Calculations on yttrium scandium boride (YScB₄) [Immm] with r2SCAN yield a volume of 11.2 Å³/atom.
Calculations on the Sr-Mg compound Sr₈Mg [I4/mmm] with r2SCAN yield a volume of 51.4 Å³/atom.
Calculations on Ge₅SSe₂Te₂ [R-3m] (at 2 GPa) with PBEsol yield a volume of 21.9 Å³/atom.
With r2SCAN+rVV10, we obtain for yttrium cobalt germanide (YCoGe) [Pnma] a volume of 17.6 Å³/atom.
With r2SCAN, we obtain for iron tantalum selenide (Fe₃Ta₂Se₈) [Pbam] a volume of 22.1 Å³/atom.
With LDA, we obtain for potassium tantalum oxide (KTaO₂) [R3m] a volume of 12.0 Å³/atom.
With rVV10, we obtain for wolframite-type MgMoO₄ a volume of 11.2 Å³/atom. When MgMoO4 (C2/m) is measured, the volume is 13.23 Å³/atom (293 K, diffraction).
With r2SCAN+rVV10, we obtain for strontium yttrium oxide (SrY₂O₄) [Fd-3m] a volume of 16.6 Å³/atom. In experiments on SrY2O4 (Pnma), the volume is 14.58 Å³/atom (diffraction).